DFT results

CuPdSbSeS (Cmc2$_{1}$)
functional: PBEsol+DMFT
γ: 6.940 mJ/(mol K²)

MoTe2 (C2/m)
functional: PBEsol+DMFT
γ: 2.130 mJ/(mol K²)

TaNb$_{2}$SiGe$_{5}$ (C2), +2.4% biaxial strain parallel to (001)
functional: PBEsol+DMFT
γ: 11.448 mJ/(mol K²)

Bi$_{2}$TiHf$_{3}$P$_{2}$ (P3m1)
functional: PBEsol+DMFT
γ: 5.216 mJ/(mol K²)

CuCo$_{2}$Hf (P4/mmm)
functional: PBEsol+DMFT
γ: 30.848 mJ/(mol K²)

Cu$_{6}$PtNi (P4/nmm)
functional: PBEsol+DMFT
γ: 6.144 mJ/(mol K²)

AgRhP$_{2}$O$_{8}$ (C2/m), +3% biaxial strain in (001), no Poisson relaxation
functional: PBEsol+DMFT
γ: 3.07 mJ/(mol K²)

Ga$_{4}$Ti$_{3}$ (Immm)
functional: PBEsol+DMFT
γ: 9.114 mJ/(mol K²)

Cu$_{2}$IrCo$_{3}$Ba$_{2}$ (Pm)
functional: PBEsol+DMFT
γ: 124.88 mJ/(mol K²)

In$_{6}$Co (P4/mmm)
functional: PBEsol+DMFT
γ: 13.153 mJ/(mol K²)

Fe$_{6}$BSiGe (P$\bar{6}$)
functional: PBEsol+DMFT
γ: 221.04 mJ/(mol K²)

TiLiTe$_{2}$ (P$\bar{3}$m1)
functional: PBEsol+DMFT
γ: 16.580 mJ/(mol K²)

NiVO4 (P2/c), -1.5% uniaxial strain along [010]
functional: PBEsol+DMFT
γ: 31.038 mJ/(mol K²)

VW$_{3}$GeSi$_{7}$ (P4mm)
functional: PBEsol+DMFT
γ: 6.34 mJ/(mol K²)

LuCr2Si2 (I4/mmm)
functional: PBEsol+DMFT
γ: 40.205 mJ/(mol K²)

Sn$_{2}$Ni$_{3}$Cu$_{3}$ (P$\bar{6}$m2), 1:1 superlattice
functional: PBEsol+DMFT
γ: 11.856 mJ/(mol K²)

CoAuIn (P3m1)
functional: PBEsol+DMFT
γ: 18.684 mJ/(mol K²)

NiRh$_{2}$Ge (Fm$\bar{3}$m)
functional: PBEsol+DMFT
γ: 31.508 mJ/(mol K²)

(110) AgNiMg$_{2}$ surface (Fm$\bar{3}$m), 6.7-Å-thick slab
functional: PBEsol+DMFT
γ: 5.484 mJ/(mol K²)

Ru$_{2}$MgGe$_{2}$ (I4/mmm)
functional: PBEsol+DMFT
γ: 2.430 mJ/(mol K²)

NiAl2 (Immm), (100) surface, 4.7 Å film
functional: PBEsol+DMFT
γ: 1.788 mJ/(mol K²)

AgCu2AlS4 (I-42m)
functional: PBEsol+DMFT
γ: 16.480 mJ/(mol K²)

Fe2Ni4SeS3 (Cm)
functional: PBEsol+DMFT
γ: 16.94 mJ/(mol K²)

VZrHfSe$_{6}$ (R3)
functional: PBEsol+DMFT
γ: 46.521 mJ/(mol K²)

MoHf$_{2}$ (Cmcm), +2% strain applied along the [010] axis
functional: PBEsol+DMFT
γ: 9.474 mJ/(mol K²)

RuCuCaGe$_{2}$ (I$\bar{4}$m2)
functional: PBEsol+DMFT
γ: 7.605 mJ/(mol K²)

C49-titanium disilicide (TiSi2), +2% biaxial strain parallel to (100)
functional: PBEsol+DMFT
γ: 1.920 mJ/(mol K²)
lab value: TiSi2 (Fddd): Sommerfeld coefficient 3.36 mJ/(mol K²) (from 1.6 to 22 K, from the heat capacity, on a single crystal)

Sc3VFe4 (R-3m)
functional: PBEsol+DMFT
γ: 59.184 mJ/(mol K²)

NbWSi (Pmmn)
functional: PBEsol+DMFT
γ: 4.005 mJ/(mol K²)

Co$_{3}$Ti$_{2}$ (I4/mmm), at the lattice parameters of Fe$_{2}$Co$_{3}$
functional: PBEsol+DMFT
γ: 19.610 mJ/(mol K²)

Ir2Rh3Pt2 (C2/m)
functional: PBEsol+DMFT
γ: 25.844 mJ/(mol K²)

(100) Ni$_{4}$CaSb$_{2}$ surface (P4$_{2}$/mnm), 11.3-Å-thick slab
functional: PBEsol+DMFT
γ: 20.853 mJ/(mol K²)